Computed values

Sb1 Sc1 Se2 Te1 (R3m), isolated sheet, layer count 3; PET-OMat-S+D3(BJ) (machine-learned potential); cleavage energy Ecl 0.43 J/m^2
ScMgB (P-3m1); r2SCAN meta-GGA; G 58 GPa; modulus of elasticity in tension 138 GPa
Ac1 Bi1 O2 Se1 (Cm); r2SCAN meta-GGA; electronic contribution to the dielectric constant 6.91; minimum optical phonon frequency at q = 0 41 1/cm; highest zone-centre vibrational frequency including the LO shift 527 1/cm; average frequency ω_avg of the polar lattice vibrations 51 1/cm
KIr4ZnGaAs2 (P4/mmm); r2SCAN meta-GGA; crystal density 11.21 g/cm3; E_hull (compound itself excluded from the hull) 91 meV/atom; crystal binding energy relative to isolated atoms 4.77 eV/atom; total DOS at the Fermi energy 0.38 per eV per atom
Ta2PdGe2 (I4/mmm), element: Ge; a learned potential, harmonic, on a structure that the potential relaxed and DFT didn't; wavenumber of the lowest-lying q = 0 optical phonon computed with an ML potential (negative for an unstable mode) 67 1/cm; MLIP highest zone-center phonon frequency without the non-analytical correction 282 1/cm; MLIP-predicted frequency of the softest cell-doubling mode (negative for an unstable mode) -111 1/cm; most negative phonon frequency (MLIP, 0 if no imaginary modes) -111 1/cm; highest phonon wavenumber calculated with a machine-learning force field 326 1/cm
Bi1 Br1 Ca2 (R3̄m); r²SCAN+rVV10; E_form -1.48 eV/atom
Pt3 V1 (Pm3̄m); r2SCAN meta-GGA; volume per atom 14.8 Å3/atom; vs expt.: volume 14.49 Å³/atom (diffraction)
Si₃Ge₅/Ge at −0.1% strain; DFT (PBEsol); absolute barrier strain 1.52 %
cubic CoO (Fm3̄m); r²SCAN+U; crystal density 6.43 g/cm3; E_hull (compound itself excluded from the hull) -86 meV/atom; vs expt.: density 6.46 g/cm³
C5 Pb1 Si4 (I4̄); GFN1-xTB (tight binding); lowest zone-centre optic mode frequency (negative when imaginary) 160.2 1/cm
C3 N3 Nb5 Ta1 (Cm); r2SCAN meta-GGA; density of electronic states g(E) within roughly 0.4 eV on either side of the Fermi level 0.370 states/eV per atom
Ge1 Hf3 O8 (I4̄2m); r²SCAN+rVV10; E_form -3.37 eV/atom
Ge1 Ir1 Pa1 (Pnma); r2SCAN meta-GGA; crystal density 14.37 g/cm3; E_hull (compound itself excluded from the hull) -117 meV/atom; crystal binding energy relative to isolated atoms 6.70 eV/atom; total DOS at the Fermi energy 0.29 per eV per atom
ordered Ba₀.₅Ca₀.₅CO₃ (R32); r2SCAN meta-GGA; volume per atom 14.1 Å3/atom; vs expt.: Ba0.5Ca0.5CO3 (P21): volume 13.45 Å³/atom (diffraction)
Fe2 Na1 O4 (P1̄); r²SCAN+U+rVV10; volume per atom 11.8 Å3/atom
As2 Ca1 Mg1 Zn1 (P3m1); r2SCAN meta-GGA; volume per atom 22.0 Å3/atom